Simulation summary

Formula & Space group & System & Theory & Result & experimental value \\
\hline
tetragonal TcZr$_{4}$B$_{2}$As & P4/mbm, No. 127 & - & r2SCAN & formation energy -0.79 eV/atom & - \\
PbFCl-type lanthanum fluorosulfide & - & - & PBEsol & frequency of the lowest Γ-point optical mode (negative values denote imaginary frequencies) 90.06 cm-1; average lattice thermal conductivity at 300 K 4.800 W/m-K; κ$_{ph}$(300 K) perpendicular to the c axis 4.940 W/m-K; κ$_L$,c(300 K) 4.520 W/m-K; average κ$_L$ at 300 K (isotopically pure) 4.805 W/m-K & - \\
bcc sodium & - & external pressure of 4 GPa & PBE & mean density of states in a window of roughly ±0.2 eV centred on E$_F$ 0.389 states/eV per atom; average band velocity magnitude at E$_F$ 11.39 10⁵ m/s & - \\
hexagonal diamond silicon & P6$_3$/mmc & (0001) plane strained biaxially by +2% & HSE06@PBE & computed band gap 0.95 eV & unstrained Si (4-layer polytype, P63/mmc): band gap 1.2 eV (optical transmission) \\
Cs$_2$S$_2$O$_5$ & C2/c & - & HSE06 & computed E$_g$^dir 5.99 eV & - \\
rock-salt MoH & - & - & PBE & magnetic moment 0.00 μ_B/atom & - \\
thortveitite (scandium disilicate) & - & - & PBEsol & computed band gap 4.39 eV & - \\
AcCl$_3$ (actinium chloride) & P6$_3$/m & - & r2SCAN+rVV10 & mass per unit volume 4.84 g/cm³; ΔE vs. competing phases -1471 meV per atom; energy of cohesion 4.91 eV/atom & density 4.81 g/cm³ (hexagonal, 293 K) \\
CoFeAlO4 & Imma & - & r2SCAN+U & formation energy -2.15 eV/atom & - \\
Cs$_2$VF$_6$ & I4/mmm & - & r2SCAN & mass per unit volume 3.94 g/cm³; ΔE vs. competing phases -40 meV per atom; energy of cohesion 4.50 eV/atom & - \\
LuThNbO$_6$ & Imm2 & - & DD-r2SCANH with spin-orbit coupling & computed band gap 3.97 eV & - \\
B2 NiAl & Pm-3m & - & PBEsol & highest phonon frequency at q = 0 for the cell used in the calculation 343.5 cm-1; Poisson's ratio from the Hill-averaged bulk and shear moduli 0.301; isotropic aggregate V$_P$ 6.780 km s⁻¹; polycrystalline shear wave velocity 3.615 km s⁻¹; elastic Debye temperature θ$_D$ 529.1 K & Poisson's ratio 0.31 (CsCl type (B2)) \\